Calculated properties

Formula; Symmetry; System; Method; Remark; Result; experiment
Al4GaSbAs4; Imm2; under 6 GPa pressure; r²SCAN; -; volume 22 Å³ per atom; -
KLaO2; R-3m; at 7.5 GPa; GGA-PBEsol; -; "lattice constant a 3.622 Å; lattice constant c 17.55 Å; density 5.247 g/cm³; mean distance to the nearest neighbour 2.482 Å; shortest distance from O to its first shell of neighbours 2.401 Å; longest distance from O to its first shell of neighbours 2.401 Å"; "KLaO2 (R-3m) at ambient pressure: a = 3.7, c = 18.71 Å (diffraction); KLaO2 (α-NaFeO2 type, R-3m) at ambient pressure: density = 4.68 g/cm³ (powder, directly measured, not X-ray density)"
Co2O3; C2/m; -; r2SCAN+U+rVV10; -; barrier to sliding 3.89 meV/Å²; -
Ni3O4; Cmmm; -; r2SCAN+U; -; "mean phonon frequency (Ni) 281 cm-1; mean phonon frequency (O) 485 cm-1"; -
Ba3O2Br2; C2/m; -; r2SCAN+rVV10; -; computed band gap 2.9 eV; -
RuMg2Na2H8; Pbam; -; r²SCAN; -; "highest phonon frequency 1929 cm-1; mean phonon frequency 703 cm-1; Debye temperature of the mean phonon frequency 1348 K; widest phonon gap 301 cm-1; zero point energy 130.7 meV/atom; isochoric specific heat at 298 K 0.859 J/(g K)"; -
C10H12CoN2O8S2; C2/c; -; r2SCAN+rVV10; -; electron mass (at 2° from [101]) 30 m_e; -
K3Cu2Cl9; P-3m1; -; r²SCAN; -; volume 24 Å³ per atom; -
SnCuOS; P4/nmm; -; r2SCAN+rVV10; -; "interband ε2 (3 eV) 2.2; interband ε2 (5 eV) 4.3"; -
Zr2ZnNaF11; C2/m; mobile holes (h⁺); HSE06 with spin–orbit coupling; -; "Seebeck coefficient at 300 K (doping 1e+18 per cm³) 716 μV/K; Seebeck coefficient at 300 K (doping 1e+19 per cm³) 518 μV/K; Seebeck coefficient at 300 K (doping 1e+20 per cm³) 320 μV/K; Seebeck coefficient at 300 K (doping 1e+21 per cm³) 124 μV/K"; -
Co65Nb20Si15 metallic glass (at.%); -; -; r²SCAN; a learned potential made the glass; density 8.29 g/cm³; -
Ca2Co2B2P4O16(OH)2·4H2O; P-1; -; r2SCAN+U shifted to the HSE06 gap; -; "refractive index at long wavelengths 1.60; electronic permittivity 2.56; refractive index at 589 nm 1.61; birefringence at long wavelengths 0.032; birefringence at 589 nm 0.033; Abbe number 76"; -
WHfSi; Pnma; -; vdW-DF-cx; -; net magnetic moment 0.0 μB per atom; -
ZnTlNaCl4; P2_1/m; -; r2SCAN+rVV10; -; band centre from the valence band top (filled shells, Cl 3p) -1.67 eV; -
ZrSiTe4; Cmc2_1; 600 K; r2SCAN+rVV10; -; "median free path (heat carriers) 24 nm; median speed (heat carriers) 1.7 km/s; median lifetime (heat carriers) 13 ps"; -
Sb2TeSe2; R3m; temperature: 600, bands: hse06, doping: 19; Boltzmann transport at a constant relaxation time (r2SCAN's bands fitted to HSE06's, with spin-orbit coupling); -; "Seebeck coefficient with 10¹⁹ holes per cm³ at 600 K from the bands alone 351 μV/K; conductivity mass with 10¹⁹ holes per cm³ at 600 K 0.29 mₑ; complexity factor with 10¹⁹ holes per cm³ at 600 K 4.5; peak power factor with holes at 600 K for 10 fs 53.2 μW/(cm K²); peak power factor with holes at 600 K for 10 fs along the best axis 58.0 μW/(cm K²); ratio of the best axis's peak power factor with holes at 600 K to the worst axis's at that doping 1.3"; -
Y13La3O24; P1; -; r²SCAN; signs depend on the cell's orientation; "piezoelectric stress coefficient (e11) 0.09 C/m²; piezoelectric stress coefficient (e12) -0.01 C/m²; piezoelectric stress coefficient (e13) 0.03 C/m²; piezoelectric stress coefficient (e14) -0.03 C/m²; piezoelectric stress coefficient (e15) -0.02 C/m²; piezoelectric stress coefficient (e16) 0.02 C/m²"; -
TiNb2Mg; P4/mmm; -; GGA-PBEsol; doubtful; "density of states within about 0.2 eV of the Fermi level 1.020 states/eV per atom; mean Fermi velocity 2.733 10⁵ m/s"; -
Mn4HfSc; F-43m; -; r²SCAN; metallic, and in good metals electrons carry most of the heat; "bulk over shear modulus 1.00; longitudinal sound speed 5.02 km/s; transverse sound speed 3.29 km/s; mean sound speed 3.60 km/s; Debye temperature 425 K; minimum lattice thermal conductivity 1.0 W/(m K)"; -
Pt7IrRh4; P-3m1; -; r²SCAN; -; bulk modulus 284 GPa; -
Sc4YO; Cmcm; -; r²SCAN; -; "interband ε2 (3 eV) 8.3; interband ε2 (5 eV) 5.7"; -
HgCdSe4C4N4; I-4; -; r²SCAN; -; "elastic constant (C11) 22.2 GPa; elastic constant (C12) 7.6 GPa; elastic constant (C13) 6.3 GPa; elastic constant (C33) 6.1 GPa; elastic constant (C44) 4.2 GPa; elastic constant (C66) 2.0 GPa"; -
VRbFr2F6; R-3m; -; r2SCAN+U shifted to the HSE06 gap; -; "refractive index at long wavelengths 1.54; electronic permittivity 2.37; refractive index at 589 nm 1.55; Abbe number 82; onset of direct absorption at 1 per μm 7.28 eV; computed onset above band gap 3.58 eV"; -
Ir4RhNb5; P4/mmm; -; r²SCAN; -; "elastic constant (C11) 436 GPa; elastic constant (C12) 151 GPa; elastic constant (C13) 196 GPa; elastic constant (C33) 453 GPa; elastic constant (C44) 129 GPa; elastic constant (C66) 45.4 GPa"; -
Fe8V; I4/mmm; -; TM; doubtful; net magnetic moment 1.8 μB per atom; -
CdBr2 in bilayer form; -; -; r2SCAN+rVV10; -; "work of separation 0.188 J/m²; shear stiffness 9.92 GPa/nm; gap between the layers' outermost nuclei 3.18 Å"; -
V4Ag2CaO12; P4/nbm; 600 K; r²SCAN; -; "cubic forces at classical thermal displacements percent of harmonic 22; four phonon percent of heat carrying phonons scattering 27; tunnelling percent of conductivity 53"; -
PuULi2F8; I-4; -; r2SCAN+U; -; formation energy -3.8 eV per atom; -
Tl2Sc2UTe6; C2/m; -; r2SCAN+rVV10; -; "hole mass (along b) 0.57 m_e; hole mass (along a) 0.72 m_e; hole mass (normal to the ab plane) 15 m_e"; -
Nb4SiC3; P6_3/mmc; -; r²SCAN; -; bulk modulus 253 GPa; -
Al4ZnCu3Ca2; P-4m2; -; r²SCAN; -; formation energy -0.3 eV per atom; -
ordered Ba0.25Ca0.75S; P6_3/mmc; -; r2SCAN+rVV10; -; "shear modulus 37.1 GPa; Young's modulus 91.8 GPa; Poisson ratio 0.23; density 3.22 g/cm³; hydrostatic bulk modulus 57.6 GPa; universal anisotropy index 0.11"; -